Computed values

- ZrNiCu [#63]: r2SCAN Im ε<sub>inter</sub> at ħω = 0.5 eV 50, Im ε<sub>inter</sub> at ħω = 0.75 eV 43, Im ε<sub>inter</sub> at ħω = 1 eV 36, Im ε<sub>inter</sub> at ħω = 1.25 eV 34, Im ε<sub>inter</sub> at ħω = 1.5 eV 26, Im ε<sub>inter</sub> at ħω = 2 eV 19
- TiVGaC [#187]: r2SCAN Im ε<sub>inter</sub> at ħω = 0.5 eV 50, Im ε<sub>inter</sub> at ħω = 0.75 eV 33, Im ε<sub>inter</sub> at ħω = 1 eV 36, Im ε<sub>inter</sub> at ħω = 1.25 eV 27, Im ε<sub>inter</sub> at ħω = 1.5 eV 24, Im ε<sub>inter</sub> at ħω = 2 eV 19
- palmierite-type Ba<sub>3</sub>V<sub>2</sub>O<sub>8</sub>(01-12) on an orthorhombic SrHfO<sub>3</sub>(001) substrate: r²SCAN+rVV10 work of interfacial separation 1.41 J/m^2, shortest nearest-neighbor distance across the interface 1.77 Å, interface dipole barrier -0.989 eV
- Y4Ni3Pt [Pm], (001) surface, ending in Y over Ni, Ni, Y, Y and Ni: r2SCAN electron work function 2.53 eV
- Sr<sub>3</sub>Fe<sub>2</sub>TiO<sub>9</sub> [#123]: r²SCAN+U Im ε<sub>inter</sub> at ħω = 3 eV 7.2, Im ε<sub>inter</sub> at ħω = 5 eV 3.5
- Cu<sub>2</sub>AlBS<sub>4</sub> [#82]: r2SCAN (remark: signs depend on the cell's orientation) electronic term of the EO tensor element r<sub>51</sub> 0.51 pm/V, electronic term of the EO tensor element r<sub>13</sub> 0.50 pm/V
- Mg<sub>2</sub>RuGe [#194]: r2SCAN r2SCAN electron-phonon resistivity at room temperature in the lowest-resistivity direction, including any SOC correction 30.97 micro-ohm cm
- Yb<sub>2</sub>AlGe<sub>3</sub> [#62]: r2SCAN resistivity × MFP, worst axis 50.9 ×10⁻¹⁶ Ω m²
- Ag1.467Cu0.533ZnSnS4 [I-42m], random alloy: HSE06 calculated electronic band gap 1.19 eV
- SbBO3 [C2/c], 121Sb Mössbauer spectrum: r²SCAN+rVV10 chemical isomer shift of antimony with respect to InSb -4.51 mm/s, nuclear quadrupole coupling constant of antimony 15.66 mm/s, electric field gradient (EFG) V<sub>zz</sub> at antimony nuclei -35.7 ×10²¹ V/m², Sb quadrupolar asymmetry parameter η<sub>Q</sub> 0.21
- CdI2-type SiS<sub>2</sub> [#164], evaluated at temperature T = 600 K: r²SCAN+rVV10 lattice thermal conductivity κ<sub>L</sub> of an individual 100 nm crystallite along the a axis 13 W m-1 K-1, phonon thermal conductivity in the b direction inside one 100 nm grain 13 W m-1 K-1, κ<sub>L</sub> ∥ c (within one 100 nm grain) 0.81 W m-1 K-1
- BaSrMgSb<sub>2</sub> [#36], evaluated at temperature T = 300 K: r²SCAN+rVV10 lattice component of thermal conductivity (κ<sub>l</sub>) 2.0 W m-1 K-1, phonon thermal conductivity of the isotopically pure crystal 2.0 W m-1 K-1, phonon thermal conductivity κ<sub>ph</sub> in grains of size 100 nm 1.4 W m-1 K-1, lattice thermal diffusivity 1.7 mm²/s, ρc_v 1.13 MJ/(m³ K), heat-capacity-weighted anharmonic linewidth (% of frequency) 1.4
- CsTiF3 [P-6m2]: r2SCAN volume per atom 17.9 Å³/atom
- Rb4AsH [C2/c]: r²SCAN+rVV10 shifted to the HSE06 gap refractive index in the long-wavelength limit 2.46, ε<sub>∞</sub> 6.07, refractive index at 589 nm 2.13, Δn (long-wavelength limit) 0.151, double refraction for 589 nm light 0.567, photon energy at which the direct absorption coefficient reaches 1 μm⁻¹ 1.02 eV
- RbPaS3 [Pm-3m], Zr on Pa's site: HSE06 (remark: further charges may be stable) (+1/−1) charge transition level above the VBM 0.28 eV, (+1/−1) charge transition level below the CBM 1.85 eV
- BiIrS [P213]: r2SCAN calculated electronic band gap 0.96 eV
- Rb<sub>2</sub>CaSe<sub>2</sub>O<sub>8</sub> [#166]: PBEsol+D3(BJ) calculated smallest direct gap 3.998 eV
- YMgNiPd [#216]: r2SCAN Im ε<sub>inter</sub> at ħω = 3 eV 3.9, Im ε<sub>inter</sub> at ħω = 5 eV 6.7
- TiPd2 [Immm]: LDA density of electronic states g(E) within roughly 0.2 eV on either side of the Fermi level 0.555 states/eV per atom, average Fermi velocity 3.786 10⁵ m/s
- (001) Ti(CO<sub>3</sub>)<sub>2</sub> surface [#14], a half-occupied layer of O termination above C, from the bulk band edges: HSE06 surface EA 5.22 eV
- Hf<sub>2</sub>Ti<sub>2</sub>CN<sub>3</sub> [#47]: r2SCAN volume per atom 10.8 Å³/atom
- PdPt<sub>6</sub>Zn<sub>5</sub> [#71]: r2SCAN (remark: metallic, and in good metals electrons carry most of the heat) Pugh's ductility index (B/G) 3.09, speed of longitudinal sound waves 4.31 km/s, shear wave velocity 2.05 km/s, average sound speed v<sub>avg</sub> 2.30 km/s, Debye temperature (Θ<sub>D</sub>) 282 K, κ<sub>L</sub>,min 0.79 W m-1 K-1
- Sr<sub>2</sub>Mg<sub>6</sub>Si<sub>3</sub> [#189]: r2SCAN unscreened Drude ħω_p 2.42 eV, lowest unscreened intraband plasma energy over electric-field directions 1.83 eV, lowest volume plasmon energy E<sub>p</sub> 12.16 eV, solar-weighted absorptance of an optically thick sample 52 %, luminous transmittance T<sub>lum</sub> for a 10 nm thin film 21 %, hyperbolic bandwidth 0.00 eV
- cubic YB<sub>6</sub>(111) on a cubic BaMoO<sub>3</sub>(111) substrate: r²SCAN+rVV10 work of interfacial separation 3.00 J/m^2, shortest nearest-neighbor distance across the interface 2.35 Å, contact potential difference Φ(YB<sub>6</sub>) − Φ(BaMoO<sub>3</sub>) 0.33 eV
- HfFe4Sn [F-43m]: r2SCAN normalized volume derivative of the magnetic moment, (V/M)(dM/dV) 1.39, bulk modulus B 83.0 GPa
- Ag<sub>2</sub>Au<sub>5</sub>Ge<sub>2</sub> [#2]: r2SCAN DOS at the Fermi level (SOC included) 0.21 per eV per atom
- Sc<sub>2</sub>NiAu [#123]: r2SCAN second-order elastic constant C<sub>11</sub> 162 GPa, second-order elastic constant C<sub>12</sub> 85.4 GPa, second-order elastic constant C<sub>13</sub> 97.7 GPa, second-order elastic constant C<sub>33</sub> 157 GPa, second-order elastic constant C<sub>44</sub> 45.1 GPa, second-order elastic constant C<sub>66</sub> 42.9 GPa
- ZnSbN [#8]: HSE06 calculated electronic band gap 0.00 eV
- L12 HfIr<sub>3</sub>: r2SCAN volume per atom 15.3 Å³/atom; vs experiment: volume = 15.13 Å³/atom (diffraction)
- ordered PdIn<sub>0.25</sub>Ga<sub>0.75</sub> [#146]: r2SCAN electric field gradient (EFG) V<sub>zz</sub> at indium nuclei -8.82 ×10²¹ V/m², In quadrupolar asymmetry parameter η<sub>Q</sub> 0.00, In quadrupolar coupling magnitude 165 MHz, frequency of the uppermost In NQR line 27.4 MHz, electric field gradient (EFG) V<sub>zz</sub> at gallium nuclei -6.40 ×10²¹ V/m², Ga quadrupolar asymmetry parameter η<sub>Q</sub> 0.16
- MgNb2O6 [P21/c]: r²SCAN shifted to the HSE06 gap photon energy at which the direct absorption coefficient reaches 1 μm⁻¹ 4.61 eV, calculated blueshift of the absorption onset from the bandgap 0.11 eV, photon energy at which the direct absorption coefficient reaches 10 μm⁻¹ 4.89 eV, α at 589 nm (direct transitions only) 0.00 per μm, ideal solar conversion efficiency of a 0.5 micron thick PV cell without phonon-assisted absorption 0.0 %
- LaNi2Cu10 [Fmmm]: r2SCAN lanthanum 5d density of states at the Fermi energy per eV per lanthanum atom 0.80, lanthanum 4f density of states at the Fermi energy per eV per lanthanum atom 0.090, nickel 3d density of states at the Fermi energy per eV per nickel atom 0.92, copper 3d density of states at the Fermi energy per eV per copper atom 0.13